r2SCAN+rVV10 predicts that Sc2InCl3F4 [Immm] has a bulk modulus K of 32 GPa.
PBE gives alpha-Sn [Fd-3m] (-1% biaxial strain in the (001) plane) a computed E_g of 0.0 eV. In the lab, unstrained Sn (α (gray tin), Fd-3m) shows a band gap of 0.0 eV (zero-gap).
PBEsol gives In2AlP2Sb [I-4m2] a bulk modulus K of 62 GPa.
PET-OMAD-S (machine-learned potential) gives AgLi [I41/amd] (on the lattice of AgAl) a lowest optical phonon frequency at Γ (imaginary shown as negative) of 105.3 cm^-1.
r2SCAN predicts that Mg2ZnWN4 (magnesium zinc tungsten nitride) [Pmn21] has a net spin moment of 0.0 Bohr magnetons per atom.
r2SCAN predicts that CaCuFe2O5 [P21/m] has a computed direct gap E_g^dir of 0.86 eV.
DD-r2SCANH with spin-orbit coupling predicts that SrAl2O4 [Pnma] has an E_g^dir − E_g (DD-r2SCANH) of 0.00 eV.
PBEsol gives the Li-Pd-Ga compound Li2PdGa [F-43m] (wavelength: 633, thickness: 10) a b* (yellowness/blueness) of 24, a CIELAB chroma of 25, a total solar absorptance of a smooth, flat surface of 18 %, a daylight transmittance at a film thickness of 10 nm of 56 %, an energy width of the hyperbolic regime of 0.00 eV and an absolute reflectance anisotropy between polarizations at 633 nm of 0 points.
PET-OMAD-S (machine-learned potential) predicts that the (100) ordered Si1.5Ge0.5C surface [Imm2] (film 8.0 angstroms in thickness) has a surface energy γ of 1.6 J m⁻².
PBE predicts that hexagonal VB2 has a cell volume per atom of 8 Å3/atom. Experimentally, it has a volume of 7.93 Å³/atom (295 K, diffraction).
DD-r2SCANH with spin-orbit coupling predicts that Tl2ZnF4 (thallium zinc fluoride) [I4/mmm] has a computed E_g of 5.9 eV.
PET-OMAD-S (machine-learned potential) gives sulvanite Cu3NbSe4 [P-43m] a directionally averaged lattice thermal conductivity κ_L at 300 K of 5.330 W m⁻¹ K⁻¹ and an isotropic average of the lattice thermal conductivity tensor at 300 K in the absence of isotopic disorder of 5.405 W m⁻¹ K⁻¹.
r2SCAN+rVV10 predicts that YBiO4 [Fddd] (no spin) has a D_calc of 7.87 g cm⁻³ and an atomization energy per atom of 5.24 eV atom⁻¹.
PBEsol gives ordered Sr0.75Ca0.25Sn4 [Imm2] an average linear CTE at 300 K from full quasi-harmonic PBEsol calculations of 24.6 ×10⁻⁶ K⁻¹, a proportion of the expansion from γ > 0 modes offset by γ < 0 modes at 300 K in PBEsol of 0.0 % and an adiabatic dT/dP at T = 300 K (DFT-PBEsol) of 12.6 K/GPa.
PBE predicts that the Ta-Mo compound TaMo3 [P4/mmm] (same cell size and shape as WMo3) has an average Fermi velocity of 6.780 10⁵ m/s.
LDA predicts that CdHgAsI [R3m] (-2% biaxial strain in the (0001) plane) has a total energy per atom referenced to zero strain of 9.338 meV/atom and an average in-plane stress (tensile positive) of -2.405 GPa.
r2SCAN gives BaGe3 (barium germanide) [P63/mmc] a formation energy of -0.4 eV atom⁻¹.
r2SCAN gives a neutral Ba vacancy in BaPtP [P213] (24-atom cell, from the pure elements) a formation energy of 2.9 eV.
r2SCAN gives SrFe2O4 (strontium iron oxide) [Cmcm] a site magnetic moment (max.) of 3.73 Bohr magnetons, a magnetization of 0.00 T and an energy change from FM to the most stable non-FM ordering of -171.2 meV per magnetic atom.
PBEsol gives NaSnSi (sodium tin silicide) [P4/nmm] (same cell size and shape as NaAlSi) a bulk resistivity × MFP, c direction of 21.20 10⁻¹⁶ Ω m².
r2SCAN gives Pt2IrGa [P4/nmm] a cell volume per atom of 15 Å3/atom.
r2SCAN gives SrLaBiCl2 (strontium lanthanum bismuth chloride) [P3m1] a D_calc of 5.22 g cm⁻³, a signed distance to the hull of all other phases (positive above) of 112 meV/atom and an atomization energy per atom of 4.25 eV atom⁻¹.
PBE predicts that the Nb-Ru-Pt-Ir compound NbRuPtIr [P4mm] has a density of states within about 0.2 eV of the Fermi energy of 0.731 states/eV per atom and an average Fermi velocity of 4.040 10⁵ m/s.
PBE predicts that ordered Na0.5Li0.5In [F-43m] (wavelength: 633, thickness: 10) has a minimum plasma energy over polarizations of 3.82 eV, an energy E_pl of the lowest-lying plasmon of 10.25 eV, a reflectance R at λ = 633 nm of 75 %, a quasi-static Q_LSPR (−ε_1/ε_2) at 633 nm of 0.59, a L* of 89 and a colour coordinate a* of 0.00.